First-principles data

## ZnAl2O4 spinel [Fd-3m]
GGA-PBEsol results
computed lowest direct bandgap: 3.967 eV

## CaMg3SnN4 [Cm, #8]
r²SCAN results
computed lowest direct bandgap: 1.381 eV

## C6H8As2O4S [P21/m]
HSE12 results
computed lowest direct bandgap: 2.126 eV

## Pb5Se4Te [C2/m, #12]
LAK results
computed lowest direct bandgap: 1.069 eV

## GeClBr [C2/m, #12], pressure: 6 GPa
GLLB-SC results
computed lowest direct bandgap: 3.307 eV

## Ga4P3As [P3m1, #156], -1% (11-20) biaxial strain
SCAN+rVV10 results
computed lowest direct bandgap: 1.225 eV

## KMgBiI6 [P312, #149], +1% (0001) biaxial strain
HSE results
computed lowest direct bandgap: 3.618 eV
hole effective mass m_h* harmonically averaged over directions: 2.808 m₀
strain energy per atom: 0.690 meV per atom
mean in-plane stress σ_∥ (positive = tensile): 0.254 GPa

## RhC6N6H3 [P-31m]
DD-RSH-CAM results
computed lowest direct bandgap: 9.902 eV

## Ru3OsTe4Se4 [C2/m, #12], [100] axis strained uniaxially by +0.75%
r²SCAN results
remark: doubtful: the gap is so narrow that the bands may be crossed or inverted
computed lowest direct bandgap: 0.293 eV

## MgZnGeS4 [I-4, #82]
GGA-PBEsol results
computed lowest direct bandgap: 2.325 eV

## zinc orthovanadate (Zn3V2O8) [R-3m, #166], +2% biaxial (0001) strain at constant perpendicular cell length
RS-DDH results
computed lowest direct bandgap: 5.376 eV
observed: unstrained Zn3V2O8 (Cmce): band gap 2.96 eV (powder, UV-vis absorption edge with integrating sphere)

## SbGa3Se4Te2 [Cm, #8], [100] axis strained uniaxially by -0.8%
HSE results
computed lowest direct bandgap: 1.802 eV

## GaAl3N4 [P-43m, #215], +0.75% (001) biaxial strain
evGW0@r2SCAN results
computed lowest direct bandgap: 4.988 eV
observed: Al0.75Ga0.25N (alloy, wurtzite, P63mc): band gap 5.25 eV (film, 300 K, deep-UV photoluminescence)

## Li2O [Fm-3m], -4.5% biaxial strain in the (110) plane, other dimensions held
MN15-L results
computed lowest direct bandgap: 6.441 eV

## CsLiSe [P4/nmm, #129]
r²SCAN results
computed lowest direct bandgap: 2.831 eV

## Zn5S4Te [R3m, #160], pressure: 4.5 GPa
evGW0@PBEsol results
computed lowest direct bandgap: 1.388 eV

## 18R-tin(IV) selenide, pressure: 2 GPa
r2SCAN+rVV10 results
computed lowest direct bandgap: 1.080 eV
observed: SnSe2 (CdI2 type (C6), P-3m1) at ambient pressure: smallest direct gap 1.62 eV (direct transition, optical absorption)

## LaAgSeSO8 [P3m1, #156]
HSE results
computed lowest direct bandgap: 4.667 eV

## B7N3P3As [Imm2, #44], [001] axis strained uniaxially by +2.4%
r²SCAN results
computed lowest direct bandgap: 0.589 eV

## RbSnH [P2_1/m, #11]
MS2 results
computed lowest direct bandgap: 0.748 eV

## Sr2CdO2I2 [C2/m, #12], lattice fixed to that of Sr2ZnO2I2
HSE results
computed lowest direct bandgap: 4.621 eV

## PbMg2SeTe2 [Cm, #8], lattice fixed to that of PbCd2SeTe2
r2SCANh results
computed lowest direct bandgap: 2.729 eV

## Ba2ReH7 [Cm, #8], +1.6% (001) biaxial strain
HSE results
computed lowest direct bandgap: 2.645 eV

## MgGa2GeO6 [R3]
r2SCAN0 results
computed lowest direct bandgap: 6.275 eV
median of the energy distribution of optical transitions: 13.71 eV